DFT results

When CrHf4N5 in R-3m is calculated with DFT (r2SCAN), the largest atom-resolved magnetic moment is 2.19 μ_B, the saturation magnetic polarisation J_s is 0.25 T, the abs((N_↑ − N_↓)/(N_↑ + N_↓)) at E_F is 16 % and the energy change from FM to the most stable non-FM ordering is 4 meV per magnetic atom.
When F4Nb in I4/mmm is calculated with r2SCAN+rVV10, the largest atom-resolved magnetic moment is 0.41 μ_B, the saturation magnetic polarisation J_s is 0.00 T and the energy change from FM to the most stable non-FM ordering is -96 meV per magnetic atom.
When Co2LiRh in P3m1 is calculated with DFT (r2SCAN) (remark: the magnetic order is undecided), the largest atom-resolved magnetic moment is 2.09 μ_B, the saturation magnetic polarisation J_s is 0.92 T, the abs((N_↑ − N_↓)/(N_↑ + N_↓)) at E_F is 35 % and the energy change from FM to the most stable non-FM ordering is 0.0 meV per magnetic atom.
We ran DFT (r2SCAN) on AlCo4Fe4MnSi3Ti3 in Fm-3m and found that its largest atom-resolved magnetic moment is 2.81 μ_B, its saturation magnetic polarisation J_s is 0.38 T, its abs((N_↑ − N_↓)/(N_↑ + N_↓)) at E_F is 100 % and its energy change from FM to the most stable non-FM ordering is 33 meV per magnetic atom.
We ran r2SCAN+rVV10 on Cr2S5Y2 in P2_1/m and found that its largest atom-resolved magnetic moment is 3.36 μ_B, its saturation magnetic polarisation J_s is 0.00 T and its energy change from FM to the most stable non-FM ordering is -28 meV per magnetic atom.
When NiSe6SnY2 in Pbcn is calculated with r2SCAN+rVV10, the largest atom-resolved magnetic moment is 1.36 μ_B, the saturation magnetic polarisation J_s is 0.00 T and the energy change from FM to the most stable non-FM ordering is -15 meV per magnetic atom.
When Cd2Os2O7 in Fd-3m is calculated with DFT (r2SCAN), the largest atom-resolved magnetic moment is 1.07 μ_B, the saturation magnetic polarisation J_s is 0.00 T and the energy change from FM to the most stable non-FM ordering is -218 meV per magnetic atom. In the lab, it shows an ordered moment of 0.59 μB (cubic pyrochlore, powder, for Os, neutron diffraction).
We ran r2SCAN+U on NiHf2O5 in C2/m and found that its largest atom-resolved magnetic moment is 1.66 μ_B, its saturation magnetic polarisation J_s is 0.05 T and its energy change from FM to the most stable non-FM ordering is -83 meV per magnetic atom.
When CeZr6Sn16TcO48 in C2/m is calculated with PBE0 (remark: the magnetic order is undecided), the largest atom-resolved magnetic moment is 1.89 μ_B and the saturation magnetic polarisation J_s is 0.04 T.
When MgMnTa2 in P4/nmm is calculated with DFT (r2SCAN) (remark: the magnetic order is undecided), the largest atom-resolved magnetic moment is 0.08 μ_B, the saturation magnetic polarisation J_s is 0.00 T, the abs((N_↑ − N_↓)/(N_↑ + N_↓)) at E_F is 5 % and the energy change from FM to the most stable non-FM ordering is 0.0 meV per magnetic atom.
When B3Mo3Ru in Cmcm is calculated with DFT (r2SCAN) (remark: the magnetic order is undecided), the largest atom-resolved magnetic moment is 0.27 μ_B, the saturation magnetic polarisation J_s is 0.00 T, the abs((N_↑ − N_↓)/(N_↑ + N_↓)) at E_F is 0.00 % and the energy change from FM to the most stable non-FM ordering is -2 meV per magnetic atom.
When CdMn2O6U in P1 is calculated with r2SCAN+U+rVV10, the largest atom-resolved magnetic moment is 4.13 μ_B, the saturation magnetic polarisation J_s is 0.00 T and the energy change from FM to the most stable non-FM ordering is -7.4 meV per magnetic atom.
We ran DFT (r2SCAN) on ZrB8 in I4/mmm (remark: the magnetic order is undecided) and found that its largest atom-resolved magnetic moment is 0.48 μ_B, its saturation magnetic polarisation J_s is 0.03 T, its abs((N_↑ − N_↓)/(N_↑ + N_↓)) at E_F is 42 % and its energy change from FM to the most stable non-FM ordering is -25 meV per magnetic atom.
When B2MnMo2 in P4/mbm is calculated with DFT (r2SCAN), the largest atom-resolved magnetic moment is 2.75 μ_B, the saturation magnetic polarisation J_s is 0.00 T, the abs((N_↑ − N_↓)/(N_↑ + N_↓)) at E_F is 0.00 % and the energy change from FM to the most stable non-FM ordering is -20 meV per magnetic atom.
We ran r2SCAN+U on FeF3 in P21/m and found that its largest atom-resolved magnetic moment is 4.09 μ_B, its saturation magnetic polarisation J_s is 0.00 T and its energy change from FM to the most stable non-FM ordering is -126 meV per magnetic atom. When FeF3 (R-3c) is measured, the saturation magnetisation is 0.004 T (300 K, weak ferromagnetic moment). When FeF3 (pyrochlore, Fd-3m) is measured, the ordered moment is 3.32 μB (for Fe, neutron diffraction).
When Ge2O7V2 in C2/c is calculated with r2SCAN+U, the largest atom-resolved magnetic moment is 1.45 μ_B, the saturation magnetic polarisation J_s is 0.00 T and the energy change from FM to the most stable non-FM ordering is -3 meV per magnetic atom.
When Li3Fe2O5 in P-1 is calculated with r2SCAN+U, the largest atom-resolved magnetic moment is 3.90 μ_B, the saturation magnetic polarisation J_s is 0.00 T and the energy change from FM to the most stable non-FM ordering is -71.9 meV per magnetic atom.
When MoV5 in P-3m1 is calculated with DFT (r2SCAN), the largest atom-resolved magnetic moment is 0.86 μ_B, the saturation magnetic polarisation J_s is 0.00 T, the abs((N_↑ − N_↓)/(N_↑ + N_↓)) at E_F is 0.00 % and the energy change from FM to the most stable non-FM ordering is -8 meV per magnetic atom.
We ran DFT (r2SCAN) on Ba8Pd11 in R-3m (remark: the magnetic order is undecided) and found that its largest atom-resolved magnetic moment is 0.12 μ_B, its saturation magnetic polarisation J_s is 0.03 T and its abs((N_↑ − N_↓)/(N_↑ + N_↓)) at E_F is 28 %.
We ran DFT (r2SCAN) on MgMnTe2 in P-4m2 and found that its largest atom-resolved magnetic moment is 4.38 μ_B, its saturation magnetic polarisation J_s is 0.00 T and its energy change from FM to the most stable non-FM ordering is -54 meV per magnetic atom.
We ran DFT (r2SCAN) on Mn4FeGe3 in P-31m and found that its largest atom-resolved magnetic moment is 3.45 μ_B, its saturation magnetic polarisation J_s is 1.58 T, its abs((N_↑ − N_↓)/(N_↑ + N_↓)) at E_F is 15 % and its energy change from FM to the most stable non-FM ordering is 90 meV per magnetic atom. As measured, Mn0.8Fe0.2Ge0.6 (alloy, P63/mcm) has a saturation moment per atom of 1.312 μB (Sucksmith balance).
When V5P3N in P63/mcm is calculated with DFT (r2SCAN), the largest atom-resolved magnetic moment is 0.50 μ_B, the saturation magnetic polarisation J_s is 0.00 T, the abs((N_↑ − N_↓)/(N_↑ + N_↓)) at E_F is 0.00 % and the energy change from FM to the most stable non-FM ordering is -4 meV per magnetic atom.
When La10Mg4O30Sn5 in P-1 is calculated with DFT (r2SCAN) (remark: the magnetic order is undecided), the largest atom-resolved magnetic moment is 0.49 μ_B, the saturation magnetic polarisation J_s is 0.00 T and the energy change from FM to the most stable non-FM ordering is 0.0 meV per magnetic atom.
We ran DFT (r2SCAN) on O6RuSr3Y in R-3c (remark: the magnetic order is undecided) and found that its largest atom-resolved magnetic moment is 0.63 μ_B, its saturation magnetic polarisation J_s is 0.07 T and its energy change from FM to the most stable non-FM ordering is 1 meV per magnetic atom.
We ran DFT (r2SCAN) on CoNbRu in P6_3/mmc and found that its largest atom-resolved magnetic moment is 0.65 μ_B, its saturation magnetic polarisation J_s is 0.00 T, its abs((N_↑ − N_↓)/(N_↑ + N_↓)) at E_F is 0.00 % and its energy change from FM to the most stable non-FM ordering is -7 meV per magnetic atom.
When MnNi7 in Fm-3m is calculated with DFT (r2SCAN), the largest atom-resolved magnetic moment is 3.51 μ_B, the saturation magnetic polarisation J_s is 1.15 T, the abs((N_↑ − N_↓)/(N_↑ + N_↓)) at E_F is 67 % and the energy change from FM to the most stable non-FM ordering is 87 meV per magnetic atom.
When AlFe2Ge in Fm-3m is calculated with DFT (r2SCAN), the largest atom-resolved magnetic moment is 1.17 μ_B, the saturation magnetic polarisation J_s is 0.00 T, the abs((N_↑ − N_↓)/(N_↑ + N_↓)) at E_F is 0.00 % and the energy change from FM to the most stable non-FM ordering is -18 meV per magnetic atom.
When MgO9V3 in C2/c is calculated with DFT (r2SCAN) (remark: the magnetic order is undecided), the largest atom-resolved magnetic moment is 0.32 μ_B, the saturation magnetic polarisation J_s is 0.06 T and the energy change from FM to the most stable non-FM ordering is 2 meV per magnetic atom.
We ran r2SCAN+U on Ba2O4V in P2_1/c (remark: the magnetic order is undecided) and found that its largest atom-resolved magnetic moment is 0.69 μ_B, its saturation magnetic polarisation J_s is 0.10 T and its energy change from FM to the most stable non-FM ordering is 0.0 meV per magnetic atom.
When GaMn5Se8 in F-43m is calculated with DFT (r2SCAN), the largest atom-resolved magnetic moment is 4.11 μ_B, the saturation magnetic polarisation J_s is 0.45 T, the abs((N_↑ − N_↓)/(N_↑ + N_↓)) at E_F is 98 % and the energy change from FM to the most stable non-FM ordering is -10 meV per magnetic atom.
When MgO3V2 in Immm is calculated with hybrid DFT (HSE06), the largest atom-resolved magnetic moment is 2.18 μ_B, the saturation magnetic polarisation J_s is 0.00 T and the energy change from FM to the most stable non-FM ordering is -291 meV per magnetic atom.
We ran hybrid DFT (HSE06) on Gd2O5Ti in C2/c and found that its largest atom-resolved magnetic moment is 6.84 μ_B, its saturation magnetic polarisation J_s is 0.00 T and its energy change from FM to the most stable non-FM ordering is -1 meV per magnetic atom.